Formula  Symmetry  System  Functional  Remark  Result  experiment
Pt6GdCe  P4/mmm, No. 123  -  r2SCAN meta-GGA  -  mean atoms-in-molecules (AIM) basin volume for Ce 15.5 Å^3; mean atoms-in-molecules (AIM) basin volume for Gd 14.0 Å^3; mean atoms-in-molecules (AIM) basin volume for Pt 18.6 Å^3  -
olivine-type Mg2SiS4  Pnma  Al on Si's site  r2SCAN with HSE06 band edges  further charges may be stable  photoluminescence linewidth at room temperature for recombination of a conduction-band electron with the defect in charge state 0 0.49 eV  -
stack of two AgTe monolayers  -  -  r2SCAN+rVV10  this method failed a lab check: work of separation  work of adhesion (Wad) 0.375 J m⁻²  -
TlNpSe2F  P21/m  -  r2SCAN+rVV10  -  mean atoms-in-molecules (AIM) basin volume for Tl 31.3 Å^3; mean atoms-in-molecules (AIM) basin volume for Np 19.9 Å^3; mean atoms-in-molecules (AIM) basin volume for Se 35.5 Å^3; mean atoms-in-molecules (AIM) basin volume for F 17.0 Å^3  -
SnBi4S7  Cm, No. 8  -  r2SCAN+rVV10  -  S 3p orbital occupancy per atom 4.7; normalized first moment of the occupied S 3p projected density of states about the VBM -3.11 eV  -
SrCa2Mg  P4mm  -  r2SCAN meta-GGA  -  shear modulus 10.3 GPa; E 26.3 GPa; negative ratio of transverse to axial strain 0.27; ρ 1.98 g/cm³; bulk modulus B 19.0 GPa; Ranganathan–Ostoja-Starzewski anisotropy index 2.9  -
Nb3As  P42/n, No. 86  -  r2SCAN meta-GGA  -  atomic volume 17.4 Å³/atom  volume = 17.22 Å³/atom (diffraction)
Sr2AgAl  Fm-3m  on the lattice of Sr2AgZn  HSEsol  -  DOS within ~0.2 eV of EF 0.654 states/eV per atom; average Fermi velocity 5.364 10⁵ m/s  -
CrSrF4  C2/c, No. 15  -  r2SCAN+U  -  E_above_hull 37 meV per atom; ρ 4.06 g/cm³  CrSrF4 (I-4c2): density = 4.07 g/cm³ (X-ray density, X-ray diffraction)
Br3AsF6  P-1, No. 2  -  HSE06 hybrid DFT  -  calculated smallest direct band-gap energy Eg,dir 3.10 eV; calculated electronic band gap Eg with SOC included 3.03 eV  -
SnAu2BaSe4  I222, No. 23  -  DFT (PBEsol)  -  mh* (harmonic average over directions) 0.396 m0; G_VRH 9.50 GPa; Young's modulus E in the Hill approximation 25.80 GPa; ν_VRH 0.358; vL (polycrystal) 2.456 km/s  -
AgKRbSb  P21/m, No. 11  -  r2SCAN+rVV10  -  electron effective mass along the b axis 0.21 m0; conduction-band effective mass at 11° from [10−1] 0.71 m0; conduction-band effective mass at 6° from [101] 0.87 m0  -
Fe0.75Sc0.25F3  R-3c, No. 167  random solid solution  r2SCAN+U  -  average sphere-integrated spin moment magnitude per Fe atom 4.09 Bohr magnetons  -
TaZr3Te8  R-3m, No. 166  -  r2SCAN+rVV10  -  color coordinate L* 58; CIE 1976 a* coordinate 11; CIELAB yellow-blue coordinate b* 1; chroma (C*ab) 12  -
AgLaO3  Pbcm, No. 57  n-type carriers  r2SCAN+SOC  The undoped crystal's own electrons and holes change the coefficient by 10 μV/K or more up to 10¹⁸ per cm³ at 900 K, and the second set's often at heavier doping and lower temperature too. Those values hang on the gap, and on giving electrons and holes the same relaxation time. r2SCAN usually makes a gap too narrow  maximum power factor divided by relaxation time at room temperature 14 ×10¹⁰ W/(m K² s); maximum power factor divided by relaxation time at 600 K 26 ×10¹⁰ W/(m K² s); maximum power factor divided by relaxation time at 900 K 33 ×10¹⁰ W/(m K² s)  -
MnFeCaP2  I-4m2, No. 119  -  DFT (PBEsol)  -  ρ 5.007 g/cm³; average nearest-neighbor distance ⟨dNN⟩ 2.356 Å; unit-cell parameter a 3.825 Å; unit-cell parameter c 9.649 Å; average distance from the Fe site to its 4 nearest neighbors 2.190 Å  -
MgLi2Si  P-43m, No. 215  aluminum at the magnesium position (Al_Mg), multiplicity 3, Wyckoff letter c, fractional position 0, 0.5, 0.5  HSE06 hybrid DFT  -  (+1/0) CTL above the VBM 0.48 eV; (+1/0) CTL below the CBM 0.02 eV  -
PtFe2Ti  P4/mmm, No. 123  -  r2SCAN meta-GGA  -  interband ε2 at 0.5 eV 31; interband ε2 at 0.75 eV 28; interband ε2 at 1 eV 26; interband ε2 at 1.25 eV 25; interband ε2 at 1.5 eV 31; interband ε2 at 2 eV 38  -
Nb3AuC  Cmcm  -  r2SCAN meta-GGA  -  principal EFG component Vzz at the C site 0.38 ×10²¹ V/m²  -
AlGaB2N4  R3m, No. 160  -  PET-OMAD-S (machine-learned potential)  -  lowest ω_opt(Γ) (< 0 if imaginary) 117.8 cm^-1; lattice thermal conductivity at room temperature, averaged over x, y and z 36.10 W m⁻¹ K⁻¹; κL perpendicular to c at room temperature 44.41 W m⁻¹ K⁻¹; isotopically pure lattice thermal conductivity κ_pure at room temperature, averaged over x, y and z 37.57 W m⁻¹ K⁻¹  -
Rh2NiSr2  Cmce, No. 64  -  r2SCAN meta-GGA  metallic, and in good metals electrons carry most of the heat  B/G ratio 2.41; compressional wave velocity 4.00 km/s; transverse wave speed cT 2.07 km/s; mean sound velocity vm 2.31 km/s; Debye temperature 246 K; minimum lattice thermal conductivity 0.58 W m⁻¹ K⁻¹  -
AlNbTi4  P21/m, No. 11  -  r2SCAN meta-GGA  the magnetic order is undecided  energy change from FM to the most stable non-FM ordering -2 meV per magnetic atom  -
LiTa3O8  C2/c  Li on Ta's site, site 8f at 0.24 0.09 0.75  r2SCAN with HSE06 band edges  -  (+1/−1) CTL above the VBM 1.62 eV; (+1/−1) CTL below the CBM 3.32 eV  -
strontium hydride fluoride (SrHF)  Pnma, No. 62  -  r2SCAN shifted to the HSE06 gap  -  E_onset (direct absorption, α = 1/μm) 5.11 eV; calculated absorption threshold measured from the band-gap energy 0.21 eV; E_onset (direct absorption, α = 10/μm) 5.35 eV; direct-transition absorption coefficient α(589 nm) 0.00 per μm; photovoltaic efficiency limit of a 0.5 μm film from direct optical transitions 0.0 %  -